{"formula": "Cs₂PbZn₂S₄", "sg": "C2/m", "xc": "HSE", "computed smallest direct gap [eV]": 2.644, "hole mass (harmonic mean over directions) [m_e]": 1.102, "median energy of the optical transitions [eV]": 6.229}
{"formula": "ordered Ge₀.₇Si₀.₃", "sg": "R3m", "case": "+2.4% biaxial strain in the (11-20) plane", "xc": "HSE", "computed smallest direct gap [eV]": 0.960, "energy relative to the unstrained cell [meV/atom]": 14.36, "mean in-plane stress, positive in tension [GPa]": 4.199}
{"formula": "2H-carborundum", "sg": "P6₃mc", "case": "-1.2% uniaxial strain along [1-100]", "xc": "GW (G0W0 from HSE06)", "computed smallest direct gap [eV]": 5.472, "expt.": "unstrained SiC (3C, F-43m): smallest direct gap = 6.0 eV (298 K)"}
{"formula": "CO2", "sg": "Pbcn", "xc": "r²SCAN0", "computed smallest direct gap [eV]": 9.476}
{"formula": "calcium fluoride hydride", "sg": "Pmmn", "xc": "TASK", "computed smallest direct gap [eV]": 4.874}
{"formula": "lead monoselenide", "sg": "P6₃/mmc", "case": "(101̄0) face, 10.9 Å film", "xc": "HSE", "computed smallest direct gap [eV]": 0.662, "expt.": "bulk PbSe (rocksalt, Fm-3m): smallest direct gap = 0.29 eV (300 K, direct)"}
{"formula": "Pb2SeTe", "sg": "Pmm2", "case": "+0.8% uniaxial strain along [010]", "xc": "GGA-PBEsol", "remark": "doubtful: the gap is so narrow that the bands may be crossed or inverted", "computed smallest direct gap [eV]": 0.132, "expt.": "unstrained PbSe0.5Te0.5 (alloy, Fm-3m): band gap = 0.3 eV (300 K, optical gap)"}
{"formula": "Al6Se5S", "sg": "P3m1", "case": "at 2 GPa", "xc": "HSE06+D3", "computed smallest direct gap [eV]": 3.149, "hole mass (harmonic mean over directions) [m_e]": 0.427}
{"formula": "ZnTl₂SiSe₄", "sg": "I4̄2m", "xc": "SOGGA11", "remark": "doubtful: it relaxed to a cell whose proportions differ from the given one's by over 8%", "computed smallest direct gap [eV]": 0.428}
{"formula": "ordered In₀.₅Ga₀.₅N", "sg": "R3̄m", "case": "-0.8% biaxial strain in the (10-10) plane", "xc": "LDA", "computed smallest direct gap [eV]": 0.440, "expt.": "In0.5Ga0.5N (alloy, wurtzite, P63mc): band gap = 1.75 eV (film, 295 K, optical absorption)"}
{"formula": "ordered CdS₀.₅Se₀.₂₅Te₀.₂₅", "sg": "R3m", "case": "+0.75% uniaxial strain along [1-100]", "xc": "r²SCAN0+SOC", "computed smallest direct gap [eV]": 1.357, "energy relative to the unstrained cell [meV/atom]": 0.243, "uniaxial stress, positive in tension [GPa]": 0.372}
{"formula": "InSiTe₂S", "sg": "C2", "case": "at 2 GPa", "xc": "HSE06+D3(BJ)", "computed smallest direct gap [eV]": 1.474}
{"formula": "Al₂BAs₃", "sg": "P3m1", "case": "at 3 GPa", "xc": "MN12-SX", "computed smallest direct gap [eV]": 1.340}
{"formula": "Ba₂Sc₂O₅", "sg": "C2/m", "xc": "LDA", "computed smallest direct gap [eV]": 3.759}
{"formula": "GaB₄As₃PSb", "sg": "P1", "xc": "HSE", "computed smallest direct gap [eV]": 2.374, "hole mass (harmonic mean over directions) [m_e]": 0.233}
{"formula": "ordered KFeAl₀.₅Ga₀.₅H₆", "sg": "C2", "xc": "HSE", "computed smallest direct gap [eV]": 3.543}
{"formula": "ordered CaHf₀.₅Ti₀.₅O₃", "sg": "I4/m", "case": "+2.4% uniaxial strain along [100]", "xc": "WC", "computed smallest direct gap [eV]": 2.874}
{"formula": "Cd3Be2Se5", "sg": "Imm2", "xc": "r²SCAN", "computed smallest direct gap [eV]": 1.733}
{"formula": "Ga₂AlPAs₂", "sg": "I4̄m2", "case": "at 1 GPa", "xc": "HSE", "computed smallest direct gap [eV]": 2.254}
{"formula": "CuAgGa₂Br₈", "sg": "C2", "case": "at 4.5 GPa", "xc": "HSE", "computed smallest direct gap [eV]": 3.457}
{"formula": "magnesium metasilicate", "sg": "C2/m", "xc": "RS-DDH", "computed smallest direct gap [eV]": 8.486, "expt.": "MgSiO3 (enstatite, Pbca): band gap = 8.8 eV (300 K, normal-incidence specular reflectance)"}
{"formula": "AgAlP₂Se₅S", "sg": "P1", "xc": "HSE06+D3", "computed smallest direct gap [eV]": 2.526}
{"formula": "caesium azide", "sg": "P4/mmm", "xc": "WC", "computed smallest direct gap [eV]": 3.889}
{"formula": "BeCd₂ZnSe₄", "sg": "R3m", "case": "on the lattice of BeCd2ZnS4", "xc": "GGA-PBEsol", "computed smallest direct gap [eV]": 1.165}
{"formula": "ordered PbS₀.₄Se₀.₄Te₀.₂", "sg": "C2/m", "xc": "HSE", "computed smallest direct gap [eV]": 0.777, "hole mass (harmonic mean over directions) [m_e]": 0.129}
{"formula": "SnGe5S2Te4", "sg": "Cm", "xc": "revM06", "computed smallest direct gap [eV]": 1.962}
{"formula": "silicon(IV) oxide", "sg": "C222₁", "xc": "SCAN+rVV10", "computed smallest direct gap [eV]": 6.226, "expt.": "SiO2 (P42/mnm): optical gap = 8.75 eV (single crystal, 290 K, optical absorption threshold)"}
{"formula": "FrInO2", "sg": "I-42d", "case": "-1% uniaxial strain along [100]", "xc": "HSE", "computed smallest direct gap [eV]": 3.130}
{"formula": "Rb2NiS2", "sg": "Immm", "case": "(100) surface, 10.3 Å film", "xc": "HSE", "computed smallest direct gap [eV]": 1.062}
{"formula": "ordered Mg₀.₂₅Cd₀.₇₅O", "sg": "P4̄3m", "case": "-1.5% uniaxial strain along [110]", "xc": "HSE", "computed smallest direct gap [eV]": 1.806, "energy relative to the unstrained cell [meV/atom]": 0.830, "uniaxial stress, positive in tension [GPa]": -1.182}
{"formula": "Al6As5Sb", "sg": "C222", "case": "at 3 GPa", "xc": "GGA-PBEsol", "computed smallest direct gap [eV]": 1.053}
{"formula": "Ga₄NP₂As", "sg": "Pmm2", "xc": "HISS+SOC", "computed smallest direct gap [eV]": 1.319}